Simulation summary

1. B1 calcium monoselenide, Ca-site Mg, at the allowed chemical potentials that minimize its formation energy: r²SCAN+rVV10 with HSE06 band edges formation energy E<sub>f</sub> of the defect with charge 0 for a Fermi level at the top of the valence band 0.27 eV
2. AgAl<sub>2</sub>CuTe<sub>4</sub> (space group I-42m): r²SCAN with spin–orbit coupling (remark: The undoped crystal's own electrons and holes change the coefficient by 10 μV/K or more up to 10¹⁸ per cm³ at 900 K, and the second set's often at heavier doping and lower temperature too. Those values hang on the gap, and on giving electrons and holes the same relaxation time. r2SCAN usually makes a gap too narrow. HSE06 gives these bands a gap of 1.30 eV) intrinsic Seebeck coefficient at 600 K -419 μV/K, intrinsic Seebeck coefficient at 900 K -292 μV/K
3. SmNiO3 (space group Pnma): r²SCAN+U (remark: 4f moments left out) modulus of hydrostatic compression 172 GPa [experiment: bulk modulus 167 GPa (powder, synchrotron XRD in a diamond anvil cell)]
4. K2CoCl4F2 (space group C2/m): r²SCAN+U energy offset ΔE to the next same-spin valence band 0.43 eV
5. Ag<sub>4</sub>Cu<sub>3</sub> (space group I4/mmm): r²SCAN interband ε<sub>2</sub> at 0.5 eV 9.2, interband ε<sub>2</sub> at 0.75 eV 3.6, interband ε<sub>2</sub> at 1 eV 6.7, interband ε<sub>2</sub> at 1.25 eV 4.3, interband ε<sub>2</sub> at 1.5 eV 1.9, interband ε<sub>2</sub> at 2 eV 2.9
6. Ag5BS4 (space group Pmmn): r²SCAN density of states at the Fermi energy 0.013 per eV per atom
7. cubic mercury(II) telluride (space group F-43m): HSE formation energy per atom -0.3 eV atom⁻¹ [experiment: formation enthalpy -33.89 kJ/mol]
8. Sr3GeBr2 (space group Immm): r²SCAN+rVV10 net spin moment 0.0 μ_B/atom
9. Ba<sub>2</sub>InSbSe<sub>5</sub> (space group Cmc2<sub>1</sub>), valence-band holes: HSE06 with spin–orbit coupling (S²σ/τ)_max at T = 300 K 9.3 ×10¹⁰ W/(m K² s), (S²σ/τ)_max at T = 600 K 20 ×10¹⁰ W/(m K² s), (S²σ/τ)_max at T = 900 K 26 ×10¹⁰ W/(m K² s)
10. FeSc<sub>3</sub>Zr (space group Pnma): r²SCAN shortest Sc–Fe bond length 2.58 Å, shortest Zr–Fe bond length 2.96 Å
11. As<sub>3</sub>GaIn<sub>7</sub>Sb<sub>5</sub> (space group P3m1), external pressure of 8 GPa: GGA-PBEsol V/N 28 A^3/atom
12. F<sub>5</sub>FrMnRb (space group Pmmm): GGA-PBEsol (remark: doubtful) harmonic mean of the directional hole effective masses 2.089 mₑ
13. AsRh<sub>2</sub>SiSr (space group I4mm): SG4 V/N 18 A^3/atom
14. Al<sub>2</sub>AsIn<sub>2</sub>P<sub>3</sub> (space group P-4m2), uniaxially strained by -1.5% along [110]: DD-r²SCANH computed VBM–CBM gap 2.1 eV
15. Th2S5 (space group Pbcn), interstitial H: r²SCAN with HSE06 band edges (+1/−1) thermodynamic transition level above the valence band edge 1.90 eV, (+1/−1) thermodynamic transition level below the conduction band edge 0.84 eV
16. Br<sub>3</sub>InRb<sub>2</sub> (space group C2/c): r²SCAN+rVV10 shifted to the HSE06 gap refractive index n (λ → ∞) 1.85, ion-clamped dielectric constant 3.43, index of refraction at 589 nm 1.93, optical anisotropy Δn in the long-wavelength limit 0.044, Δn at 589 nm 0.070, V-number 14
17. rhombohedral Ti<sub>5</sub>Al<sub>2</sub>C<sub>3</sub> (0001)/α-Ge<sub>3</sub>N<sub>4</sub> (10-10) stack: r²SCAN+rVV10 shortest interatomic distance across the interface 2.02 Å, dipole potential step across the interface 1.24 eV
18. CaNb<sub>2</sub>O<sub>6</sub> (calcium metaniobate) (space group C2/m), n-type carriers: HSE06 with spin–orbit coupling thermopower at 600 K for a doping level of 1e+18 cm⁻³ -668 μV/K, thermopower at 600 K for a doping level of 1e+19 cm⁻³ -470 μV/K, thermopower at 600 K for a doping level of 1e+20 cm⁻³ -278 μV/K, thermopower at 600 K for a doping level of 1e+21 cm⁻³ -126 μV/K
19. (21-30)-oriented InIr<sub>2</sub>Sb surface (space group P-6m2): r²SCAN E<sub>surf</sub> 1.4 J/m2
20. As<sub>2</sub>Sc<sub>3</sub>Se (space group Immm): PET-OMAD-S (machine-learned potential) bulk modulus B<sub>0</sub> 86 GPa
21. Br<sub>16</sub>Pb<sub>5</sub>Sn<sub>3</sub> (space group Cm): r²SCAN+rVV10 mean Bader basin volume V<sub>Bader</sub> of Pb 25.3 Å³, mean Bader basin volume V<sub>Bader</sub> of Sn 23.6 Å³, mean Bader basin volume V<sub>Bader</sub> of Br 40.8 Å³
22. Sb<sub>2</sub>TiZr<sub>6</sub> (space group P-62m): r²SCAN bulk modulus B<sub>0</sub> 106 GPa
23. AsCaMn<sub>2</sub>N (space group Cmcm): r²SCAN frequency of the lowest Γ-point optical mode (negative values denote imaginary frequencies) 110.0 cm^-1
24. CoIr<sub>2</sub>Sc<sub>3</sub> (space group P-3m1): r²SCAN formation energy per atom -0.9 eV atom⁻¹